## indium metal in Cmcm
DFT-r2SCAN results
plasma frequency ωp: 9.87 eV
r.m.s. Fermi speed: 15.1 ×10⁵ m/s
resistivity–mean free path product (ρλ): 7.89 ×10⁻¹⁶ Ω m²
minimum plasma energy ħω_p: 9.19 eV
highest plasma frequency ωp in any direction: 10.31 eV
resistivity–mean free path product along the best axis: 7.14 ×10⁻¹⁶ Ω m²
measured: In (I4/mmm): plasma energy = 10.9 eV (unrestricted Drude plus two-Lorentz fit)

## MgRh2Si2 in I4/mmm
DFT-r2SCAN results
V/N: 15.5 A^3/atom